Ca2CuPo4O10Cl2 (space group P-1) was studied in r2SCAN+U, where its Ca-site V_zz equals 2.71 ×10²¹ V/m², its EFG asymmetry (Ca) equals 0.72, its magnitude of e²qQ/h at the Ca site equals 2.67 MHz, its highest zero-field quadrupole resonance frequency of the Ca nuclei equals 0.541 MHz, its Cu-site V_zz equals -11.6 ×10²¹ V/m² and its EFG asymmetry (Cu) equals 0.12. Within HSE06 hybrid DFT, N at the O position in O62.5Al25Si12.5 glass (averaged over sites) (remark: this method failed its lab check; a learned potential made the glass; HSE06 spreads holes too much in silica) is found to have a (+/0) donor level above the valence band of 1.29 eV, a (+/0) donor level below the conduction band of 4.45 eV, a (0/-) acceptor level above the valence band of 2.42 eV, a (0/-) acceptor level below the conduction band of 3.31 eV, a (+/-) transition level above the valence band of 1.86 eV and a (+/-) transition level below the conduction band of 3.88 eV. Within HSE06 with spin–orbit coupling, mobile holes (h⁺) in rubidium gallium tetrachloride (RbGaCl4) (space group #62) (remark: The holes are so heavy that they may hop rather than move in bands, which the calculation assumes) is found to have a (S²σ/τ)_max at T = 300 K of 9.4 ×10¹⁰ W/(m K² s), a (S²σ/τ)_max at T = 600 K of 11 ×10¹⁰ W/(m K² s) and a (S²σ/τ)_max at T = 900 K of 11 ×10¹⁰ W/(m K² s). Within r2SCAN meta-GGA, Ca2ZnAl6 (space group #12) is found to have a real part of the dielectric function at 633 nm of -12 and an Im(ε) at 633 nm of 33. PtN2O2 (space group #166) (1 GPa) was studied in DFT-LDA, where its frequency of the lowest Γ-point optical mode (negative values denote imaginary frequencies) equals 77.19 1/cm. Within r2SCAN+rVV10, RbCuPS4 (space group #140) is found to have a barycentre of the filled part of the S 3p band referenced to the valence band edge E_v of -3.18 eV. Within PBE0, BaSn2S5 (space group #56) is found to have a cell length a of 6.690 Å, a lattice constant b of 10.697 Å and a c of 11.658 Å. In the lab, it shows a = 6.674, b = 10.607, c = 11.394 Å (293 K, diffraction, on the paper's own axes). CsAlP2S7 (space group #5) was studied in r2SCAN+rVV10, where its formation energy relative to the convex hull equals 0.0 meV/atom, its atomization energy per atom equals 3.80 eV per atom and its ρ equals 2.71 g/cm3. Sr2Pd4AgGe3 (space group P-4m2) was studied in r2SCAN meta-GGA, where its elastic shear modulus equals 21.9 GPa, its Young's modulus equals 60.9 GPa, its Poisson's ratio equals 0.39, its ρ equals 7.64 g/cm3, its bulk modulus (K) equals 91.6 GPa and its universal anisotropy index (5G_V/G_R + K_V/K_R − 6) equals 1.1. Within r2SCAN meta-GGA, UPtGe (space group #62) is found to have a max. atomic-sphere spin moment m_s of 2.30 μ_B and an energy difference E_non-AM − E_AM between the most stable non-altermagnetic and altermagnetic orders of -88 meV per magnetic atom. Magnéli phase tetravanadium heptoxide(0 0 1) was studied in r2SCAN meta-GGA, where its surface formation energy equals 1.12 J m⁻². W7Mo (space group #166) was studied in r2SCAN meta-GGA, where its lightness in the CIE L*a*b* color space equals 80, its color coordinate a* equals -2, its b* equals 3 and its C* equals 4. Within DFT (PBEsol), CrFe5Pd4 (space group #65) (remark: doubtful) is found to have a ρ of 9.998 g/cm3, a mean nearest-neighbour distance of 2.499 Å, a cell length a of 3.820 Å, a lattice constant b of 17.22 Å, a c of 3.822 Å and a mean Cr–neighbor distance (8 nearest neighbors) of 2.429 Å. HfPdGa2 (space group #62) was studied in r2SCAN meta-GGA, where its g(E_F) equals 0.15 per eV per atom. Ta5Ga3 (space group I4/mcm) was studied in r2SCAN meta-GGA, where its mean vibrational wavenumber of the Ta sublattice equals 128 1/cm and its mean vibrational wavenumber of the Ga sublattice equals 204 1/cm. A neutral Cu vacancy in TiCuAl4 (space group I4/mmm) (24-atom cell) was studied in TASK, where its DOS near E_F (about ±0.4 eV) equals 0.683 states/eV per atom. HAsTeO5 (space group #14) was studied in r2SCAN+rVV10, where its first-neighbor distance r(H–O) equals 0.99 Å, its first-neighbor distance r(As–O) equals 1.67 Å and its first-neighbor distance r(Te–O) equals 1.92 Å. Zn2TaN3 (space group #36) was studied in r2SCAN meta-GGA (remark: signs depend on the cell's orientation), where its piezoelectric polarisation per unit strain, e15 equals -0.14 C/m2, its piezoelectric polarisation per unit strain, e24 equals -0.26 C/m2, its piezoelectric polarisation per unit strain, e31 equals -0.04 C/m2, its piezoelectric polarisation per unit strain, e32 equals -0.37 C/m2 and its piezoelectric polarisation per unit strain, e33 equals 0.75 C/m2. Within r2SCAN meta-GGA, BaIr2SnSb (space group P21/m) is found to have a Ba 5p orbital occupancy per atom of 6.0, a Ba 5p-band center vs. E_F (occupied states) of -13.23 eV, an Ir 5d orbital occupancy per atom of 8.3, an Ir 5d-band center vs. E_F (occupied states) of -2.43 eV, a Sn 5s orbital occupancy per atom of 1.5 and a Sn 5s-band center vs. E_F (occupied states) of -7.60 eV. Within r2SCAN with spin–orbit coupling, mobile holes (h⁺) in Mg2CdZnSe4 (space group #121) is found to have a Seebeck coefficient (1e+18 cm⁻³ doping, 300 K) of 553 μV K⁻¹, a Seebeck coefficient (1e+19 cm⁻³ doping, 300 K) of 357 μV K⁻¹, a Seebeck coefficient (1e+20 cm⁻³ doping, 300 K) of 174 μV K⁻¹ and a Seebeck coefficient (1e+21 cm⁻³ doping, 300 K) of 60 μV K⁻¹. Within r2SCAN+rVV10, Se2S (space group #1) is found to have a first-neighbor distance r(Se–S) of 2.21 Å. Within r2SCAN meta-GGA, Ba3SnGe3Se (space group #12) is found to have a V/N of 32.6 Å³ per atom. diiron trioxide (Fe2O3) (space group #51) was studied in r2SCAN+U, where its bulk elastic modulus equals 142 GPa. Experimentally, Fe2O3 (hematite, R-3c) has a bulk modulus of 199 GPa (isothermal, pressure derivative assumed 4, powder XRD). CePSe (space group #12) was studied in r2SCAN meta-GGA, where its magnetization equals 0.16 T and its P(E_F) equals 80 %.